Calculated properties

Within r2SCAN, CsCN7 (space group P212121) is found to have an elastic constant (C44) of 4.4 GPa, an elastic constant (C55) of 6.3 GPa and an elastic constant (C66) of 8.0 GPa.

Sr<sub>3</sub>P<sub>3</sub>N<sub>7</sub> (space group P2/c) was studied in r2SCAN, where its vibrational free energy (50 K) equals 89 meV/atom, its vibrational free energy (100 K) equals 88 meV/atom, its vibrational free energy (200 K) equals 80 meV/atom, its vibrational free energy (298 K) equals 65 meV/atom, its vibrational free energy (600 K) equals -11 meV/atom and its vibrational free energy (1000 K) equals -162 meV/atom.

Within r2SCAN, the (100) surface of CdZnGe2As4 (space group I-4) (ending in 2 As over CdZnGe2) is found to have a calculated gap at face of 0.32 eV.

Electrons in La3TaO7 (space group P-1) was studied in HSE06 with spin–orbit coupling, where its highest power factor over relaxation time (300 K) equals 11 ×10¹⁰ W/(m K² s), its highest power factor over relaxation time (600 K) equals 21 ×10¹⁰ W/(m K² s) and its highest power factor over relaxation time (900 K) equals 28 ×10¹⁰ W/(m K² s).

ZnMnIn2F6 (space group Fm-3m) was studied in r²SCAN+U, where its gap slope with pressure equals -18.4 meV/GPa, its calculated gap slope with log volume equals 1.47 eV, its calculated least direct gap slope with log volume equals 1.46 eV, its log moment slope with log volume equals 0.01 and its hydrostatic bulk modulus equals 79.6 GPa.

TaAuAl (space group P6<sub>3</sub>/mmc) was studied in HSE06, where its lowest optical phonon at the zone centre (negative if imaginary) equals 58.73 cm⁻¹.

CuBS2 (space group Pca21) (wavelength: 355, thickness: 2000, diameter: 80, bias: 5, gap: HSE06, bands: semilocal) was studied in a photodiode's simulation (drift-diffusion, with HSE06's gap and AMSET on r²SCAN's bands), where its photodiode bandwidth equals 9.78 GHz, its quantum efficiency at 355 nm equals 21 %, its bandwidth-efficiency product equals 2.06 GHz and its saturation current density equals 1125.9 A/cm².

Measurements on NbRh3 (Pm-3m) find a volume of 14.43 Å³/atom (diffraction). Within r2SCAN, NbRh3 (space group P63/mmc) is found to have a volume of 14.4 Å³ per atom.

Within r2SCAN, ScAlSi<sub>2</sub> (space group I-4m2) is found to have a nearest neighbours (Al–Si) of 2.68 Å and a nearest neighbours (Sc–Si) of 2.68 Å.

Ca<sub>2</sub>AuSb (space group Amm2) was studied in r²SCAN+rVV10, where its states at the Fermi level equals 0.31 per eV per atom.

Within r²SCAN+rVV10 with HSE06 band edges, I4/mcm W5Si3(100) on Pnnm RuSb2(101) (remark: this method failed a lab check: a barrier's change between two metals on one substrate) is found to have an electron barrier of 0.40 eV and a hole barrier of 0.12 eV.

Experimentally, Co2TiSn (Fm-3m) has a formation enthalpy of -154 kJ/mol, or -0.398 eV/atom (powder, 298 K, high-temperature direct synthesis calorimetry). Heusler Co<sub>2</sub>TiSn (space group Fm-3m) was studied in BEEF-vdW, with its ensemble's spread, where its energy of formation equals -0.35 eV per atom.

Within r2SCAN, AgScPaS<sub>4</sub> (space group Imma) is found to have a mean Bader basin volume (Ag) of 23.2 Å³, a mean Bader basin volume (Sc) of 10.2 Å³, a mean Bader basin volume (Pa) of 20.2 Å³ and a mean Bader basin volume (S) of 28.7 Å³.

Within HSE06, Rb<sub>4</sub>U<sub>3</sub>Si<sub>4</sub>O<sub>17</sub> (space group C2/m) is found to have a calculated least direct gap of 2.50 eV.

Within r2SCAN, PdAgAuIn (space group F-43m) is found to have an electrons per atom (filled shells, Pd 4d) of 9.5, a band centre from the Fermi level (filled shells, Pd 4d) of -2.68 eV, an electrons per atom (filled shells, Ag 4d) of 9.8, a band centre from the Fermi level (filled shells, Ag 4d) of -4.79 eV, an electrons per atom (filled shells, Au 5d) of 9.7 and a band centre from the Fermi level (filled shells, Au 5d) of -4.92 eV.

TaIrSi (space group Pnma) was studied in HSE06, where its calculated band gap with spin-orbit coupling equals 0.00 eV.